compound & space group & case & observed & functional & volume [Å³ per atom] \\
\hline
niobium cobalt silicide Nb5CoSi2 & P-4m2, No. 115 & - & - & MS0 & 15 \\
scandium tin nitride Sc6Sn2N & Fm-3m, No. 225 & - & - & DFT (r2SCAN) & 20 \\
C8H18O12U & P-1, No. 2 & - & volume 10.12 Å³/atom (293 K, diffraction) & r2SCAN+rVV10 & 9 \\
intermetallic IrPdCuAl & F-43m, No. 216 & uniaxial [110] strain of -1% & - & GAM & 14 \\
niobium molybdenum sulfide NbMoS3 & P2_1/m, No. 11 & - & - & DFT (r2SCAN) & 17 \\
CuGaO2 (copper(I) gallium oxide) & P2_1, No. 4 & - & CuGaO2 (R-3m): volume 11.32 Å³/atom (diffraction) & DFT (r2SCAN) & 12 \\
Sc3Cu2Zn & P4/mmm & - & - & DFT (PBEsol) & 17 \\
PbCl4 & C2/c & at 3 GPa & PbCl4 (C2/c) at ambient pressure: volume 30.40 Å³/atom (150 K, diffraction) & HSE06+D3(BJ) & 25 \\
Cu3S2 & Cm & - & - & DFT (r2SCAN) & 16 \\
intermetallic V3WRh6 & P2_1/m, No. 11 & - & - & DFT (r2SCAN) & 14 \\
intermetallic LiYbPd2Sn4 & Amm2, No. 38 & - & - & DFT (r2SCAN) & 22 \\
Li3Sc2(PO4)3 & P21/c & - & - & DFT (r2SCAN) & 12 \\
intermetallic Sc2Pd4Sn3 & P-3m1, No. 164 & - & - & DFT (r2SCAN) & 18 \\
SbOBr (antimonyl bromide) & P4/nmm, No. 129 & +4.5% (001) biaxial strain & - & r2SCAN+D3(BJ) & 20 \\
tantalum rhodium germanide TaRh3Ge & Pnma, No. 62 & - & - & DFT (r2SCAN) & 14 \\
indium aluminum arsenide InAl3As4 & P-43m, No. 215 & uniaxial [001] strain of +1.6% & - & DFT (PBEsol) & 24 \\